[measured] KMo4AsO15 (P212121, 84 atoms per cell, 298 K, diffraction): conventional cell volume = 1215 Å³
[measured] KSO3 (P321, 30 atoms per cell, diffraction): conventional cell volume = 531.1 Å³
[measured] H7C6O3F (P212121, 68 atoms per cell, 293 K, diffraction): conventional cell volume = 604.5 Å³
[measured] Ba3ErRu2O9 (P63/mmc, 30 atoms per cell, diffraction): conventional cell volume = 432.3 Å³
[measured] EuC10 (Im-3, Z = 12, diffraction): conventional cell volume = 1320 Å³
[measured] CoH (Fm-3m, Z = 4, powder, 95 K, neutron diffraction): conventional cell volume = 51.16 Å³
[measured] Tm2MoO6 (C2/c, Z = 8, diffraction): conventional cell volume = 896.3 Å³
[measured] CaFeAsF (ZrCuSiAs type, P4/nmm, 8 atoms per cell, 298 K, powder XRD): conventional cell volume = 129.2 Å³
[measured] InP (F-43m, 8 atoms per cell, diffraction): conventional cell volume = 200.2 Å³
[measured] MnI2 (CdI2 type, P-3m1, Z = 1, 298 K): conventional cell volume = 101.7 Å³
[measured] LaBiPd (F-43m, Z = 4): conventional cell volume = 317.2 Å³
[measured] Rb2IrF6 (hexagonal, P-3m1, 9 atoms per cell, X-ray powder diffraction): conventional cell volume = 147.8 Å³
[measured] K3UO2F5 (I41/a, Z = 8, diffraction): conventional cell volume = 1524 Å³
[measured] CsMo3O9 (C2/m, 52 atoms per cell, diffraction): conventional cell volume = 783.2 Å³
[measured] ScRh3 (Pm-3m, 4 atoms per cell, diffraction): conventional cell volume = 59.73 Å³
[measured] InTe (NaCl type, Fm-3m, 8 atoms per cell, made at high pressure and temperature): conventional cell volume = 233.7 Å³
[measured] CsSn (I41/acd, Z = 32, 295 K, diffraction): conventional cell volume = 2912 Å³
[measured] C5H4AgNO3S (C2, Z = 4, 173 K, diffraction): conventional cell volume = 654.7 Å³
[measured] C7H10NO5 (P-1, Z = 2, 298 K, diffraction): conventional cell volume = 418.1 Å³
[measured] Fe2Mo3O8 (hexagonal polar, P63mc, 26 atoms per cell, 1.7 K, neutron powder diffraction): conventional cell volume = 290.7 Å³
[measured] Bi2Te2Se (R-3m, hexagonal axes, 15 atoms per cell, X-ray diffraction): conventional cell volume = 471.6 Å³
[measured] CsSbF6 (R-3, hexagonal axes, Z = 3, single crystal, single-crystal X-ray diffraction): conventional cell volume = 446.9 Å³
[measured] SrS (Fm-3m, 8 atoms per cell, powder, X-ray diffraction): conventional cell volume = 218.6 Å³
[measured] Ag (Fm-3m, 4 atoms per cell, 298 K): conventional cell volume = 68.23 Å³